Calculated properties

Within DFT-PBEsol, Cu₃VS₄ (No. 215) is found to have a computed band gap of 0.00 eV. Experiment gives Cu3VS4 (P-43m) a band gap of 1.3 eV (infrared absorption edge).

AcInO₂Se (No. 11) was studied in DFT (r2SCAN), where its mean Bader charge (In) equals 1.70 e, its mean Bader charge (Ac) equals 2.21 e, its mean Bader charge (O) equals -1.37 e and its mean Bader charge (Se) equals -1.17 e.

Within DFT (r2SCAN), Ca6Mg23 (Fm-3m) is found to have a plasma frequency of 2.95 eV, a rms Fermi velocity of 4.00 ×10⁵ m/s and a resistivity times mean free path of 24.6 ×10⁻¹⁶ Ω m².

The (101) facet of primitive tetragonal YRh₄B₄ (B termination above a half layer of Y and Rh) was studied in DFT (r2SCAN), where its tensile surface stress averaged over directions equals 2.1 N/m.

tetragonal ZnGeAs₂(110) on a tetragonal AlGaAs₂(100) [zincblende (110)] substrate was studied in r2SCAN+rVV10 with dielectric-dependent hybrid r2SCAN band edges (remark: not checked against measurements), where its valence offset (film less substrate) equals 0.43 eV and its conduction offset (film less substrate) equals -0.45 eV.

Within rVV10, platinum incorporated on the germanium sublattice in orthorhombic copper germanate (1 in 8) (remark: not the ground state; doubtful: the cells may be in different spin or electronic states, so their differences needn't come from the stated change) is found to have a computed gap between filled and empty levels of 0.193 eV.

Within r2SCAN+U, Ni2PaTeO8 (Cmmm) is found to have an electrons per atom (filled shells, Te 5s) of 0.7, a band centre from the Fermi level (filled shells, Te 5s) of -9.90 eV, an electrons per atom (filled shells, Te 5p) of 1.2, a band centre from the Fermi level (filled shells, Te 5p) of -5.85 eV, an electrons per atom (filled shells, O 2p) of 4.9 and a band centre from the Fermi level (filled shells, O 2p) of -2.78 eV.

stannite copper cobalt tin sulfide was studied in hybrid DFT (HSE06), where its computed band gap equals 1.53 eV.

Within DFT (r2SCAN), Mn₂Pd₃Pt (No. 65) is found to have a volume of 14.9 Å³ per atom.

Rb₂CaCd₂O₄ (No. 12) (at 300 K) was studied in DFT (r2SCAN), where its median free path (heat carriers) equals 21 nm, its median speed (heat carriers) equals 2.2 km/s and its median lifetime (heat carriers) equals 9.7 ps.

Fe₂IrSi (No. 216) was studied in r2SCAN+SOC, where its orbital moments (spins along a, Si) equals -0.003 μB.

Within TM, tantalum pentoxide (No. 59) (-1% biaxial strain in the (001) plane) is found to have an energy relative to the unstrained cell of 4.211 meV/atom and a mean in-plane stress, positive in tension of -4.521 GPa.

ScAgCd₂ (No. 225) (+1.6% biaxial strain in the (111) plane, other dimensions held) was studied in DFT-PBEsol, where its lowest optical phonon at the zone centre (negative if imaginary) equals 96.86 cm⁻¹.

Within r2SCAN+rVV10 with HSE06 band edges, monolayer ZrS2 on NiSi2(110) (remark: this method failed a lab check: a barrier's change between two contacts, against spectra) is found to have an electron barrier of 0.336 eV and a hole barrier of 1.65 eV.

Within DFT (r2SCAN), Cu₂InO₄ (No. 88) is found to have an energy of formation of -1.10 eV per atom.

The 197Au Mössbauer spectrum of TiAuZn₂ (No. 216) was studied in DFT (r2SCAN), where its quadrupole splitting (Au) equals 0.00 mm/s.